Computed values

DFT-r2SCAN run on rock-salt InP (Fm-3m) finished: Poisson's ratio νH in the Hill approximation = 0.290, longitudinal wave velocity of the polycrystalline aggregate = 4.897 km/s, aggregate shear-wave velocity VS = 2.665 km/s, elastic Debye temperature θD = 322.0 K [measured: InP (F-43m): Poisson's ratio 0.292 (isotropic average of measured elastic constants), longitudinal speed of sound 5.13 km/s, Debye temperature 321 K; InP (zincblende, F-43m): transverse speed of sound 3.1 km/s (300 K)]
r²SCAN+rVV10 run on La₈GeSe₃S₄ (R3̄m) finished: incompressibility = 78 GPa
DFT-r2SCAN run on β-Ga₂O₃ (C2/m), Liᵢ-Al_Ga pair finished: E_bind (Al_Ga× + Liᵢ• -> (Al_Ga-Liᵢ)•, energy released on pairing) = 0.00 eV
DFT-r2SCAN run on lanthanum manganese platinum silicide (La₂MnPt₄Si₃) (P4̄m2) finished: modulus of the Mn atomic spin moment with SO coupling = 3.83 μ_B
DFT-PBEsol run on Zr₆CO₂ (P3̄1m) finished: elastic stiffness coefficient c33 = 286.7 GPa, elastic stiffness coefficient c44 = 58.35 GPa, Poisson's ratio νH in the Hill approximation = 0.322, longitudinal wave velocity of the polycrystalline aggregate = 6.170 km/s, aggregate shear-wave velocity VS = 3.163 km/s, elastic Debye temperature θD = 420.4 K
r²SCAN+rVV10 run on rhombohedral NaYS₂(0001)/α-Mg₃Sb₂(101̄1) stack, fit 2 finished: interface separation energy = 0.617 J/m2, d_min (film–substrate) = 2.49 Å, interface dipole (ID) = -2.51 eV
DFT-r2SCAN run on calcium zinc phosphide (Ca₂ZnP₂) (Cmc2₁) finished: frequency of the strongest IR mode = 264 cm-1, intensity of the strongest IR band = 657 km/mol, total IR intensity = 2685 km/mol, frequency of the highest polar LO mode = 353 cm-1
DFT-r2SCAN run on Y₄PtSe₂S (P2/m) finished: density of states at the Fermi level = 0.50 per eV per atom
DFT-HSE06 run on Hf-Ni-Al compound HfNi₆Al (P4/mmm), on the lattice of HfNi6Sn finished: density of electronic states g(E) within roughly 0.2 eV on either side of the Fermi level = 0.562 states/eV per atom
DFT-r2SCAN run on Mg-Cu-In compound MgCuIn₂ (P4mm) finished: PDOS(EF) of copper 3d orbitals per eV per atom of Cu = 0.075, PDOS(EF) of indium 5s orbitals per eV per atom of In = 0.14, PDOS(EF) of indium 5p orbitals per eV per atom of In = 0.42
DFT-r2SCAN run on β′-MoO₃ finished: phonon free energy Fph(50 K) = 75 meV per atom, phonon free energy Fph(100 K) = 74 meV per atom, phonon free energy Fph(200 K) = 65 meV per atom, phonon free energy Fph(298 K) = 50 meV per atom, phonon free energy Fph(600 K) = -33 meV per atom, phonon free energy Fph(1000 K) = -196 meV per atom
DFT-r2SCAN run on CrP (Pnma) finished: first moment of the normalized chromium partial phonon density of states = 238 cm-1, first moment of the normalized phosphorus partial phonon density of states = 301 cm-1
DFT-r2SCAN run on rhombohedral SrUO₄ finished: frequency of the strongest IR mode = 277 cm-1, intensity of the strongest IR band = 3947 km/mol, total IR intensity = 6069 km/mol, frequency of the highest polar LO mode = 751 cm-1
r²SCAN+rVV10 shifted to the HSE06 gap run on RbSb₂Se₄ (P1̄) finished: calculated E_onset − Eg = 0.40 eV, direct optical absorption onset E_onset at 10 μm⁻¹ = 2.16 eV, coefficient of direct absorption for 589 nm light = 8.1 per μm, theoretical maximum power conversion efficiency of a 0.5 μm thick solar cell from direct absorption = 17.3 %
DFT-PBEsol run on Mg-Ir-Ag-In compound MgIrAgIn (P4̄2m) finished: cell volume per atom = 16.8 Å³/atom
WC run on potassium gallium hydride (K₂GaH₅) (P4/mmm) finished: calculated smallest direct gap = 1.479 eV
DFT-r2SCAN run on Cu2CdSiSe2S2 (Fmm2) finished: bulk modulus divided by modulus of rigidity = 2.61, longitudinal wave velocity = 4.75 km/s, transverse wave speed cT = 2.39 km/s, average sound speed v_avg = 2.68 km/s, Debye temp. = 291 K, minimum lattice thermal conductivity = 0.70 W/(m K)
r²SCAN+rVV10 run on C₁₈H₁₀Br₂N₂O₄ (P2₁/c) finished: calculated minimum direct band gap = 1.34 eV
DFT-PBEsol run on ordered Hg₀.₂Zn₀.₈Se₀.₂Te₀.₈(112̄0) surface (R3m), 8.6 Å film finished: surface ionization potential (IP) = 5.22 eV
DFT-r2SCAN run on yttrium copper oxide (Y₂Cu₂O₅) (C2/m) finished: energy offset ΔE to the next same-spin valence band = 0.04 eV
rVV10 run on ordered Hf₀.₈Zr₀.₂S₀.₂Se₁.₈ (P3m1) finished: cell volume per atom = 25.5 Å³/atom
DFT-r2SCAN run on epsilon-Cu₃Sn (Pmmn) finished: first moment of the normalized copper partial phonon density of states = 134 cm-1, first moment of the normalized tin partial phonon density of states = 128 cm-1
r²SCAN+rVV10 run on cadmium beryllium telluride (Cd₄BeTe₅) (I4̄) finished: net spin moment = 0.00 μ_B/atom
PBEsol+DMFT at 600 K with U = 5 eV and a fixed double counting, paramagnetic run on Ni-Pd-Cu compound NiPd₃Cu₂ (P3̄m1), u: 5.0, double counting: fixed, bands: pbesol, kelvin: 600 finished: charge gap of the paramagnetic DMFT solution = 0.0 eV, largest long-lived local moment along one axis in paramagnetic DMFT = 0.72 μ_B, max. local √⟨m_z²⟩ (DMFT) = 1.09 μ_B
rev-vdW-DF2 run on GeSe₂ (P4₁2₁2) finished: incompressibility = 22 GPa
r²SCAN+rVV10 shifted to the HSE06 gap run on Ca5Sn3S11 (P-1) finished: real part of the refractive index at 589 nm with the electric field 22° off the b axis = 2.36, refractive index n for 589 nm light polarised at 38° to the c axis = 2.41, refractive index at 589 nm in a direction 51° from the a axis = 2.46
DFT-r2SCAN run on Ca₃Zn₃Te₂O₁₂ garnet finished: elastic constant C11 = 206 GPa, elastic constant C12 = 77.6 GPa, elastic constant C44 = 60.6 GPa
DFT-r2SCAN run on Zr-In-Al compound Zr₆In₅Al (Immm) finished: interband ε2 at 0.5 eV = 38, interband ε2 at 0.75 eV = 23, interband ε2 at 1 eV = 18, interband ε2 at 1.25 eV = 21, interband ε2 at 1.5 eV = 20, interband ε2 at 2 eV = 16
DFT-r2SCAN run on CaYZnAl (F-43m) finished: density of states at the Fermi level = 0.42 per eV per atom
DFT-HSE06 run on hexagonal GeO₂, Al_Ge-Al_Ge pair (remark: shallow levels aren't counted) finished: lower limit of the stable charge-state range = -2 e
r²SCAN+rVV10 run on magnesium gallium sulfide (Mg₂Ga₂S₅) (P3̄m1) finished: energy separation between the two highest valence bands = 0.00 eV
r²SCAN+rVV10 run on hafnium tin selenide (HfSnSe₃) (P2₁/m) finished: elastic constant C44 = 6.4 GPa, elastic constant C55 = 12.1 GPa, elastic constant C66 = 26.6 GPa, elastic constant C15 = 2.1 GPa, elastic constant C25 = -1.0 GPa, elastic constant C35 = 0.7 GPa